DFT results

orthorhombic GdIrAl2 (Cmcm) was studied in r²SCAN, at 300 K with vibrations, where its mean atomic volume at T = 300 K (r²SCAN, lattice vibrations included) equals 19.45 Å^3/atom.

trigonal TlTmSnBr6 (P312) was studied in r²SCAN+rVV10 (remark: 4f levels left out), where its hull distance equals 33 meV/atom, its density equals 4.98 g/cc and its formation energy E_f calculated with spin–orbit coupling (SOC) equals -1.389 eV/atom.

tetragonal CrMoPt8 (P4/m) was studied in PBEsol, where its ΔE_f equals -0.21 eV/atom.

monoclinic KAgBiCl5 (C2/c) was studied in r²SCAN+rVV10 shifted to the HSE06 gap, where its static refractive index n(0) equals 1.91, its optical dielectric constant equals 3.64, its real refractive index (589 nm) equals 1.97, its long-wavelength birefringence equals 0.045, its birefringence at a wavelength of 589 nm equals 0.053 and its Abbe number equals 19.

Within r²SCAN+rVV10, orthorhombic TeSe (Pmmn) is found to have a free-carrier plasma energy without interband screening of 2.37 eV, a lowest principal unscreened plasma frequency of 0.46 eV, a position of the lowest plasmon resonance of 5.58 eV, an absorptance averaged over the solar spectrum in the opaque limit of 56 % and a width of the photon-energy range with hyperbolic dispersion of 1.21 eV.

N-type carriers in tetragonal NbO2 (I41/a) was studied in HSE06 + SOC, where its thermoelectric power at 600 K and a carrier density of 1e+18 cm⁻³ equals -660 uV/K, its thermoelectric power at 600 K and a carrier density of 1e+19 cm⁻³ equals -463 uV/K, its thermoelectric power at 600 K and a carrier density of 1e+20 cm⁻³ equals -272 uV/K and its thermoelectric power at 600 K and a carrier density of 1e+21 cm⁻³ equals -113 uV/K.

perovskite SrVO3 was studied in r²SCAN+U, where its ΔE_f equals -2.94 eV/atom.

Ba3CrS5 (P63/mcm) was studied in r²SCAN+rVV10, where its cell volume per atom equals 24.4 Å^3/atom.

Within HSEsol, MgHg2ZnSe4 (P-42m) is found to have a calculated band gap of 1.16 eV.

triclinic RbNTeO3F4 (P-1) was studied in r2SCAN, where its cell volume per atom equals 15.7 Å^3/atom. In the lab, RbNTeO3F4 (P1) shows a volume of 16.37 Å³/atom (diffraction).

monoclinic Eu(SO4)(OH) (P21/c) was studied in r²SCAN and HSE06, where its ε_s equals 11.0.

Within r²SCAN+U, rhombohedral MgNiAl4O8 (R3m) is found to have a Néel temperature of 13 K, a mean-field transition temperature T_MF of 21 K, a Curie–Weiss temperature of -36 K, a spin-wave bandwidth of 7.3 meV, a maximum spin-wave velocity of 5.2 km s⁻¹ and a smallest spin wave velocity of 1.3 km s⁻¹.